Computed values

GeSiO4 in P21/c, +1% uniaxial strain along [001] by GGA-PBEsol => volume per atom 8.8 Å3/atom
fcc calcium metal, -1.5% biaxial strain in the (001) plane by PBE+D3(BJ) => volume per atom 39.7 Å3/atom [experiment: unstrained Ca (Fm-3m): volume = 43.34 Å³/atom (diffraction)]
caesium silver antimony chloride double perovskite in Fm3̄m by GGA-PBEsol => volume per atom 29.5 Å3/atom [experiment: volume = 30.32 Å³/atom (213 K, diffraction)]
InAgSiSe₄ in I4̄ by r²SCAN => volume per atom 27.6 Å3/atom